Calculated properties

compound & symmetry & case & theory & remark & mean atomic volume [Å^3/atom] & lab value \\
\hline
La2Ni4BiAs3 & P-4m2 & - & r2SCAN meta-GGA & - & 18 & - \\
Ba$_{2}$Sr$_{2}$AgAuO$_{4}$F$_{2}$ & Cm, #8 & (2+2) SL & HSE06 hybrid DFT & - & 21 & - \\
Ga3PO7 & R3m & - & r2SCAN+D4 & - & 11 & volume 11.06 Å³/atom (293 K, diffraction) \\
MgZr$_{3}$ & Fmmm, #69 & - & HSE12s & - & 23 & - \\
Hf$_{4}$ZnSnN$_{2}$ & P-6m2, #187 & - & r2SCAN meta-GGA & - & 16 & - \\
RuNi$_{2}$Al$_{3}$ & P-3m1, #164 & - & MACE-MPA-0 (machine-learned potential) & - & 13 & - \\
C7H8N4Se & P21 & - & r2SCAN+D3(BJ) & - & 10 & - \\
Hf3ZrGe4Sb4 & I4mm & at 3 GPa & DFT (PBEsol) & - & 20 & - \\
CaPt$_{2}$GeSi & P4/nmm, #129 & - & MACE-MPA-0 (machine-learned potential) & - & 18 & - \\
ZnSbP & P3m1, #156 & - & r2SCAN+rVV10 & - & 20 & - \\
Mg$_{3}$Cd$_{4}$Se$_{7}$ & R3m, #160 & - & DFT (PBEsol) & - & 27 & - \\
Li$_{3}$H$_{2}$F & P-3m1, #164 & - & r2SCAN+D3(BJ)+SOC & - & 8 & - \\
Ti2VB2 & P4/mbm & - & r2SCAN meta-GGA & - & 11 & - \\
scheelite-type barium tungstate & - & - & r2SCAN+U & - & 17 & - \\
NbCo$_{2}$Si$_{2}$ & I4/mmm, #139 & - & rMS-RPBEl & - & 13 & - \\
Mg$_{3}$TeS$_{2}$ & Cmc2$_{1}$, #36 & - & PET-OMat-S (machine-learned potential) & - & 26 & - \\
AlB2-type lutetium diboride & - & - & r2SCAN meta-GGA & - & 11 & volume 11.26 Å³/atom (diffraction) \\
CaRhTe$_{3}$ & P2$_{1}$/c, #14 & - & r2SCAN meta-GGA & - & 29 & - \\
La$_{2}$CuAgGe$_{2}$ & P-6m2, #187 & - & r2SCAN+SOC & - & 23 & - \\
AlBP$_{2}$ & R3m, #160 & at 3 GPa & r2SCAN meta-GGA & - & 16 & - \\
rock-salt chromium mononitride & - & - & r2SCAN meta-GGA & not the ground state & 9 & volume 8.92 Å³/atom (diffraction) \\
C$_{11}$H$_{13}$BrN$_{2}$O & P2$_{1}$, #4 & - & r2SCAN+rVV10 & - & 10 & - \\
LiTiCoGe & F-43m, #216 & - & r2SCAN meta-GGA & - & 12 & - \\
strontium metatantalate & P4/mmm, #123 & +1% (001) biaxial strain & PET-OMAD-S (machine-learned potential) & - & 14 & unstrained SrTa2O6 (Pnma): volume 13.12 Å³/atom (diffraction) \\